First-principles data

Q: What does GGA-PBE give for rock-salt CsF (Fm-3m) (at 3 gigapascals)?
A: The Cp(300 K) is 49.68 J/(mol K) and the entropy at 298.15 K is 88.38 J/(mol K).
Experiment gives CsF (Fm-3m) at ambient pressure a heat capacity of 51.1 J/(mol K) (298 K) and a standard entropy of 92.8 J/(mol K) (298.15 K, evaluated compilation).

Q: What does GGA-PBEsol give for fcc La (Fm-3m)?
A: The Cp(300 K) is 25.97 J/(mol K) and the entropy at 298.15 K is 59.21 J/(mol K).
In the lab, La (hexagonal, P63/mmc) shows a heat capacity of 26.2 J/(mol K) (298 K) and a standard entropy of 56.9 J/(mol K) (298 K).

Q: What does GGA-PBEsol give for alpha2-AlTi3 (remark: doubtful: differences from other cells or methods may come from unequal k-meshes, smearings or other settings)?
A: The Cp(300 K) is 90.60 J/(mol K) and the entropy at 298.15 K is 99.92 J/(mol K).

Task: estimate the GGA-PBE result for rock-salt PbSe (Fm-3m).
Answer: Cp(300 K) 52.56 J/(mol K) and entropy at 298.15 K 106.02 J/(mol K)
In experiments on it, the heat capacity is 12.003 cal/(mol K) (298 K) and the standard entropy is 102.5 J/(mol K) (298 K).

Q: What does GGA-PBE give for body-centered cubic K (at 6 gigapascals)?
A: The Cp(300 K) is 25.17 J/(mol K) and the entropy at 298.15 K is 49.78 J/(mol K).
Measurements on K (Im-3m) at ambient pressure find a standard entropy of 64.18 J/(mol K) (298.15 K). Measurements on K (bcc, Im-3m) at ambient pressure find a heat capacity of 29 J/(mol K) (298 K).

Task: estimate the LDA result for rock-salt BaO (Fm-3m) (at 6 GPa).
Answer: Cp(300 K) 46.52 J/(mol K) and entropy at 298.15 K 66.70 J/(mol K)
Experimentally, BaO (Fm-3m) at ambient pressure has a heat capacity of 47.78 J/(mol K) and a standard entropy of 70.2 J/(mol K) (298 K).

Q: What does GGA-PBEsol give for chalcopyrite AlCuTe2?
A: The Cp(300 K) is 94.20 J/(mol K) and the entropy at 298.15 K is 150.48 J/(mol K).

Task: estimate the GGA-PBEsol result for rock-salt BrRb (at 1.5 gigapascals).
Answer: Cp(300 K) 50.72 J/(mol K) and entropy at 298.15 K 101.76 J/(mol K)
As measured, BrRb (Fm-3m) at ambient pressure has a standard entropy of 109.96 J/(mol K) (298 K). As measured, BrRb (fcc, Fm-3m) at ambient pressure has a heat capacity of 52.8 J/(mol K) (298 K).

Task: estimate the PET-OMAD-S (machine-learned potential) result for cubic CZr (at 1.5 gigapascals) (remark: doubtful: the result may have an error that comes from the set-up or the analysis).
Answer: Cp(300 K) 38.04 J/(mol K) and entropy at 298.15 K 34.40 J/(mol K)
As measured, CZr (Fm-3m) at ambient pressure has a heat capacity of 37.9 J/(mol K) (298 K) and a standard entropy of 33.32 J/(mol K) (298 K).

Task: estimate the GGA-PBEsol result for α-Ca.
Answer: Cp(300 K) 25.60 J/(mol K) and entropy at 298.15 K 42.30 J/(mol K)
When it is measured, the heat capacity is 25 J/(mol K) (fcc, 298 K) and the standard entropy is 41.42 J/(mol K) (α, 298.15 K).

Task: estimate the GGA-PBEsol result for In2N4ScY (R-3m).
Answer: Cp(300 K) 166.88 J/(mol K), entropy at 298.15 K 172.56 J/(mol K) and direction-averaged n(0) 3.005

Q: What does GGA-PBEsol give for Li (Im-3m)?
A: The Cp(300 K) is 23.45 J/(mol K) and the entropy at 298.15 K is 27.25 J/(mol K).
Measurements on it find a heat capacity of 24.77 J/(mol K) (bcc, 293.15 K) and a standard entropy of 29.12 J/(mol K) (bcc, 298 K).